DFT results

- LiMg3Co4Mn8S16 (P-4m2): r2SCAN max. atomic moment 4.11 μB, net magnetization 0.48 T, unsigned degree of spin polarisation at E<sub>F</sub> 100 %, ferromagnetic stabilization energy relative to the lowest competing magnetic order -162 meV per magnetic atom
- Rb4U5O15 (P4/mmm): r2SCAN max. atomic moment 0.93 μB, net magnetization 0.03 T
- Mg3VO4 (Cmmm): r2SCAN max. atomic moment 2.16 μB, net magnetization 0.00 T, ferromagnetic stabilization energy relative to the lowest competing magnetic order -178 meV per magnetic atom
- Ta<sub>2</sub>Ni<sub>3</sub>Ru<sub>3</sub> (P-6m2, hexagonal): r2SCAN (remark: the magnetic order is undecided) max. atomic moment 0.29 μB, net magnetization 0.10 T, unsigned degree of spin polarisation at E<sub>F</sub> 5 %, ferromagnetic stabilization energy relative to the lowest competing magnetic order 3 meV per magnetic atom
- CaAg24Mg7F48 (P-1): r2SCAN (remark: the magnetic order is undecided) max. atomic moment 0.55 μB, net magnetization 0.09 T, ferromagnetic stabilization energy relative to the lowest competing magnetic order 0.0 meV per magnetic atom
- CsBa<sub>7</sub>Ni<sub>9</sub>Ru<sub>3</sub>Zn<sub>4</sub>GeAs<sub>15</sub> (Pmm2, orthorhombic): r2SCAN max. atomic moment 0.34 μB, net magnetization 0.01 T, unsigned degree of spin polarisation at E<sub>F</sub> 3 %, ferromagnetic stabilization energy relative to the lowest competing magnetic order 7 meV per magnetic atom
- VCu<sub>2</sub>Au (P6<sub>3</sub>/mmc, hexagonal): r2SCAN max. atomic moment 2.30 μB, net magnetization 0.00 T, unsigned degree of spin polarisation at E<sub>F</sub> 0.00 %, ferromagnetic stabilization energy relative to the lowest competing magnetic order -180 meV per magnetic atom
- PaMnSi<sub>2</sub> (Cmcm, orthorhombic): r2SCAN+rVV10 max. atomic moment 2.76 μB, net magnetization 0.00 T, unsigned degree of spin polarisation at E<sub>F</sub> 0.00 %, ferromagnetic stabilization energy relative to the lowest competing magnetic order -29 meV per magnetic atom
- FeCo8 (I4/mmm): r2SCAN max. atomic moment 2.95 μB, net magnetization 2.07 T, unsigned degree of spin polarisation at E<sub>F</sub> 60 %, ferromagnetic stabilization energy relative to the lowest competing magnetic order 175 meV per magnetic atom
- LiMnP (P4/nmm, tetragonal): r2SCAN max. atomic moment 3.83 μB, net magnetization 0.00 T, ferromagnetic stabilization energy relative to the lowest competing magnetic order -526 meV per magnetic atom
- 6H-BaRuO3 (P63/mmc): r2SCAN max. atomic moment 1.15 μB, net magnetization 0.35 T, unsigned degree of spin polarisation at E<sub>F</sub> 100 %, ferromagnetic stabilization energy relative to the lowest competing magnetic order 15 meV per magnetic atom [lab value: BaRuO3 (3C cubic perovskite, Pm-3m): saturation moment per atom = 0.16 μB]
- Ba2CaY2C3 (P63/mmc): r2SCAN max. atomic moment 0.09 μB, net magnetization 0.00 T, unsigned degree of spin polarisation at E<sub>F</sub> 0.00 %, ferromagnetic stabilization energy relative to the lowest competing magnetic order -32 meV per magnetic atom
- BaV<sub>4</sub>O<sub>10</sub>·4H<sub>2</sub>O (P-1, triclinic): r2SCAN+U max. atomic moment 0.68 μB, net magnetization 0.00 T, ferromagnetic stabilization energy relative to the lowest competing magnetic order -5 meV per magnetic atom
- Nb<sub>2</sub>V<sub>4</sub>O<sub>9</sub> (P-3c1, trigonal): r2SCAN+U max. atomic moment 1.93 μB, net magnetization 0.00 T, ferromagnetic stabilization energy relative to the lowest competing magnetic order -241 meV per magnetic atom
- Sr<sub>2</sub>MnRuO<sub>6</sub> (I4/m, tetragonal): r2SCAN (remark: the magnetic order is undecided) max. atomic moment 3.06 μB, net magnetization 0.00 T, unsigned degree of spin polarisation at E<sub>F</sub> 0.00 %, ferromagnetic stabilization energy relative to the lowest competing magnetic order -97 meV per magnetic atom
- Heusler Co<sub>2</sub>MnSi: r2SCAN max. atomic moment 3.08 μB, net magnetization 1.339 T, unsigned degree of spin polarisation at E<sub>F</sub> 100 %, ferromagnetic stabilization energy relative to the lowest competing magnetic order 182 meV per magnetic atom [lab value: ordered moment = 3.57 μB (Heusler, for Mn), saturation magnetisation = 1.282 T (bulk)]
- Fe7Al8 (C2221): r2SCAN max. atomic moment 2.71 μB, net magnetization 0.93 T, unsigned degree of spin polarisation at E<sub>F</sub> 46 %, ferromagnetic stabilization energy relative to the lowest competing magnetic order 49 meV per magnetic atom
- TlNiInI6 (P312): r2SCAN+U max. atomic moment 1.56 μB, net magnetization 0.00 T, ferromagnetic stabilization energy relative to the lowest competing magnetic order -2 meV per magnetic atom
- Dy<sub>2</sub>Cr<sub>2</sub>C<sub>3</sub> (C2/m, monoclinic): r2SCAN (remark: 4f moments left out) max. atomic moment 0.76 μB, net magnetization 0.00 T, unsigned degree of spin polarisation at E<sub>F</sub> 0.00 %, ferromagnetic stabilization energy relative to the lowest competing magnetic order -8 meV per magnetic atom
- CoScVS<sub>4</sub> (C2/m, monoclinic): r2SCAN+rVV10 max. atomic moment 2.14 μB, net magnetization 0.00 T, unsigned degree of spin polarisation at E<sub>F</sub> 0.00 %, ferromagnetic stabilization energy relative to the lowest competing magnetic order -123 meV per magnetic atom
- ZrFe<sub>4</sub>Si<sub>2</sub> (P4<sub>2</sub>/mnm, tetragonal): PBEsol max. atomic moment 1.23 μB, net magnetization 0.00 T, unsigned degree of spin polarisation at E<sub>F</sub> 0.00 %, ferromagnetic stabilization energy relative to the lowest competing magnetic order -7 meV per magnetic atom
- MnCo2As (Fm-3m): r2SCAN max. atomic moment 3.43 μB, net magnetization 1.48 T, unsigned degree of spin polarisation at E<sub>F</sub> 100 %, ferromagnetic stabilization energy relative to the lowest competing magnetic order 225 meV per magnetic atom
- GdFe<sub>4</sub>Al<sub>8</sub> (I4/mmm, tetragonal): r2SCAN max. atomic moment 7.19 μB, net magnetization 0.00 T, unsigned degree of spin polarisation at E<sub>F</sub> 43 %, ferromagnetic stabilization energy relative to the lowest competing magnetic order -25 meV per magnetic atom
- Fe<sub>3</sub>Co<sub>3</sub>Ni<sub>2</sub> (P4mm, tetragonal): r2SCAN max. atomic moment 3.07 μB, net magnetization 2.02 T, unsigned degree of spin polarisation at E<sub>F</sub> 40 %, ferromagnetic stabilization energy relative to the lowest competing magnetic order 8 meV per magnetic atom
- FeNbO<sub>2</sub>F<sub>4</sub> (P2<sub>1</sub>, monoclinic): r2SCAN+U+rVV10 max. atomic moment 4.05 μB, net magnetization 0.00 T, ferromagnetic stabilization energy relative to the lowest competing magnetic order -56 meV per magnetic atom
- Hf<sub>3</sub>Mn<sub>2</sub>Co (P4/mmm, tetragonal): revTPSS max. atomic moment 0.69 μB, net magnetization 0.04 T, unsigned degree of spin polarisation at E<sub>F</sub> 60 %, ferromagnetic stabilization energy relative to the lowest competing magnetic order -6 meV per magnetic atom
- CoRuF<sub>6</sub> (P-1, triclinic): r2SCAN+U+rVV10 max. atomic moment 2.62 μB, net magnetization 0.00 T, ferromagnetic stabilization energy relative to the lowest competing magnetic order -15 meV per magnetic atom
- Ag7ZnMnIn7Te12Se4 (P1): r2SCAN+rVV10 max. atomic moment 4.29 μB, net magnetization 0.00 T, ferromagnetic stabilization energy relative to the lowest competing magnetic order -4 meV per magnetic atom
- Y<sub>24</sub>Cu<sub>7</sub>FeO<sub>48</sub> (P-1, triclinic): r2SCAN+U (remark: the magnetic order is undecided) max. atomic moment 2.60 μB, net magnetization 0.03 T, ferromagnetic stabilization energy relative to the lowest competing magnetic order 0.0 meV per magnetic atom
- VMoCoAgZnSi (P1, triclinic): r2SCAN (remark: the magnetic order is undecided) max. atomic moment 1.23 μB, net magnetization 0.00 T, unsigned degree of spin polarisation at E<sub>F</sub> 0.00 %, ferromagnetic stabilization energy relative to the lowest competing magnetic order -2 meV per magnetic atom
- ZnNi<sub>4</sub>O<sub>8</sub> (P6<sub>3</sub>mc, hexagonal): r2SCAN+U max. atomic moment 1.52 μB, net magnetization 0.19 T, ferromagnetic stabilization energy relative to the lowest competing magnetic order 7.1 meV per magnetic atom